At the DFT (r2SCAN) level, NbCrCo (Amm2) shows a magnetic moment per atom of 0.61 Bohr magnetons per atom. At the optB88-vdW level, a Sc_{Zr} center (site 1 of 2) in TiZr2HfSe8 (P3m1) (1/8 substitution) (remark: doubtful: it includes the strain energy of another functional's geometry) shows a substitutional energy of -0.02 eV. According to DFT (r2SCAN), MoLa2N4 (P2_1/c) has a cell volume per atom of 16.1 Å3/atom. At the DFT (r2SCAN) level, IrCo3 (I4/mmm) shows a cell volume per atom of 12.0 Å3/atom. At the HSE06+SOC level, Cu2InAlSe4 (I-4) shows an intrinsic Seebeck coefficient at 900 K with DOS scattering of -775 uV/K. At the r²SCAN+rVV10 level, melt-quenched amorphous aluminum hafnium oxynitride (Al0.92Hf0.08O0.616N0.616) (remark: a learned potential made the glass) shows a dens. of 3.79 g cm⁻³. At the r²SCAN and r²SCAN+rVV10 level, WS2 (tungsten(IV) sulfide) (P-6m2) shows an ordinary refractive index of 3.583 and a n (E ∥ c) of 2.191. When WS2 (P63/mmc) is measured, the refractive index is 3.75 (at 1550 nm, in the basal plane, spectroscopic ellipsometry). When WS2 (layered, uniaxial, P63/mmc) is measured, the refractive index is 2.44 (at 1550 nm, along c, spectroscopic ellipsometry). According to MACE-MPA-0 (machine-learned potential), Mo7Ag (P4/mmm) has a min. optical phonon freq. at Γ (imag. as negative) of 89.14 cm-1. At the DFT-PBEsol level, Mg2AsP7 (P1) shows a cell volume per atom of 19.8 Å3/atom. According to DFT (r2SCAN), GaMg2CuSe4 (I-42m) has an electronic part of the relative permittivity (εel) of 6.14, an ε_ion of 2.39, a n of 2.48, a birefringence Δn of 0.108, a reflectivity below the band gap of 0.180 and an electronic polarizability of 29.0 Å³ per formula unit. At the r²SCAN+rVV10 with HSE06 band edges level, TaO2 (110) on a BAs (111)A substrate, lattice match 3 (remark: this method failed a lab check: a barrier's change between two metals on one substrate) shows a Schottky barrier Φn of 1.41 eV and a Schottky barrier Φp of 0.347 eV. At the r²SCAN+rVV10 level, a (331)-oriented surface of half-Heusler NiTiSb shows a specific surface energy of 1.46 J m⁻². According to DFT (LDA), a (110)-oriented surface of InAgAuCa (F-43m) (t_film = 7.3 Å) has an electron work function of 3.84 eV. At the SevenNet-l3i5 (machine-learned potential) level, AsNO (I2_12_12_1) (in the PNO lattice) shows a bulk modulus K of 75 GPa. According to r²SCAN+rVV10, IrBa4 (Cmmm) has a stiffness coefficient c11 of 10.8 GPa, a stiffness coefficient c12 of 10.4 GPa, a stiffness coefficient c13 of 8.4 GPa, a stiffness coefficient c22 of 14.3 GPa, a stiffness coefficient c23 of 7.6 GPa and a stiffness coefficient c33 of 29.3 GPa. At the r²SCAN+rVV10 level, Ba4Te3Se (Cmmm) shows an E_form of -2.17 eV/atom.